Calculated properties

C12H8O4 (space group P-1) by r2SCAN+rVV10 shifted to the HSE06 gap => refractive index at long wavelengths 1.93, electronic permittivity 3.73, refractive index at 589 nm 2.05, birefringence at long wavelengths 0.733, birefringence at 589 nm 0.906, Abbe number 9.1
Sn6SiO8(331) surface (space group F-43m, No. 216) by r²SCAN => surface energy 0.42 J/m2
UMoB4 (space group Cmmm, No. 65) by r²SCAN => elastic constant (C44) 228 GPa, elastic constant (C55) 218 GPa, elastic constant (C66) 217 GPa
LiPr(SO4)2 (space group P2_1/c, No. 14) by HSE06 (remark: 4f levels left out) => calculated least direct gap 7.22 eV
LaY2In (space group P4/mmm) by r²SCAN => colour CIELAB (L*) 79, colour CIELAB (a*) 0.00, colour CIELAB (b*) -2, colour CIELAB (C*) 2
Sr3Ca3Ag4 (space group Amm2) by r²SCAN => absorption of a small sphere in water (400 to 700 nm) 49 μm²/μm³, absorption of a small sphere in water (700 to 1350 nm) 5.0 μm²/μm³
Rb3Cd2NiF9 (space group P-3m1) by r2SCAN+U => electrons per atom (filled shells, F 2p) 5.8, band centre from the valence band top (filled shells, F 2p) -2.34 eV
Zr3N (space group R-3c, No. 167), hydrogen in an interstitial position by r²SCAN => binding energy of one added H atom 0.74 eV, volume that one added H atom takes up 0.2 Å³, change of the cell's net moment with one H atom added 0.00 μB
LaRu3B2 (space group P6/mmm, No. 191) by r²SCAN => bulk modulus 222 GPa
cubic BAs (space group F-43m, No. 216), +1% uniaxial strain along [001] by WC => energy relative to the unstrained cell 0.930 meV/atom, uniaxial stress, positive in tension 2.485 GPa
cubic perovskite SrFeO3 (space group Pm-3m), -1.5% biaxial strain in the (110) plane by HSE06 => lowest optical phonon at the zone centre (negative if imaginary) 158.5 cm⁻¹
Ag2AuZn2 (space group C2/m) by r²SCAN => plasma frequency 7.60 eV, rms Fermi velocity 12.2 ×10⁵ m/s, resistivity times mean free path 10.8 ×10⁻¹⁶ Ω m², lowest plasma frequency 6.71 eV, highest plasma frequency 8.03 eV, resistivity times mean free path along best axis 9.73 ×10⁻¹⁶ Ω m²
Mo4SnGeC2 (space group P-6m2, No. 187) by r²SCAN => unscreened plasma energy of free electrons 4.52 eV, least unscreened plasma energy over polarisations 3.31 eV, lowest plasmon 21.89 eV, plasmonic quality −ε1/ε2 at 633 nm 0.33, sunlight absorbed by an opaque piece 39 %, daylight through a 10 nm film 26 %
Y3Rh7As4 (space group C2/m, No. 12) by r²SCAN (remark: metallic, and in good metals electrons carry most of the heat) => bulk over shear modulus 2.22, longitudinal sound speed 5.36 km/s, transverse sound speed 2.84 km/s, mean sound speed 3.18 km/s, Debye temperature 369 K, minimum lattice thermal conductivity 0.94 W/(m K)
D022 TaPd3 (space group I4/mmm) by r²SCAN => mean on site force constant (Ta) 144 N/m, mean on site force constant (Pd) 160 N/m
Pt2Bi3Br2 (space group R-3m, No. 166) by r2SCAN+D4 => net moment 0.00 μB/atom
TiMoAs2 (space group Pmc2_1, No. 26), +2% uniaxial strain along [001], other dimensions held by WC => density of states within about 0.2 eV of the Fermi level 0.479 states/eV per atom
P63mc CdS(10-10) on F-43m AlSb(110) by r2SCAN+rVV10 => work of separation 0.54 J/m², shortest distance across 2.34 Å, interface dipole 0.35 eV
Y3AuO6 (space group P-1, No. 2), hole-type charge carriers by HSE06 + SOC => highest power factor over relaxation time (300 K) 12 ×10¹⁰ W/(m K² s), highest power factor over relaxation time (600 K) 23 ×10¹⁰ W/(m K² s), highest power factor over relaxation time (900 K) 25 ×10¹⁰ W/(m K² s)
Ta2W3Nb2 (space group R-3m, No. 166) by r²SCAN => density 15.41 g/cm³, mean distance to the nearest neighbour 2.786 Å, lattice constant a 4.572 Å, lattice constant c 19.63 Å, mean distance from the Nb site to its 8 nearest neighbours 2.804 Å
K2TiSe3 (space group C2/c) by r2SCAN + SOC => valence spin splitting 0.00 meV, valence spin splitting coefficient α 0.00 eV Å, conduction spin splitting 0.00 meV, conduction spin splitting coefficient α 0.00 eV Å
Li2NiW2O8 (space group P-1, No. 2) by r2SCAN+U => volume 10.3 Å³/atom; vs observed: volume 10.34 Å³/atom (diffraction)
TaNbIrPt (space group Pmmm, No. 47) by r²SCAN => plasma frequency 6.94 eV, rms Fermi velocity 6.78 ×10⁵ m/s, resistivity times mean free path 7.40 ×10⁻¹⁶ Ω m², lowest plasma frequency 6.84 eV, highest plasma frequency 7.02 eV, resistivity times mean free path along best axis 7.11 ×10⁻¹⁶ Ω m²
Sr6YGa(BO3)6 (space group R-3, No. 148) by r²SCAN => vibrational free energy (50 K) 88 meV/atom, vibrational free energy (100 K) 86 meV/atom, vibrational free energy (200 K) 77 meV/atom, vibrational free energy (298 K) 61 meV/atom, vibrational free energy (600 K) -19 meV/atom, vibrational free energy (1000 K) -178 meV/atom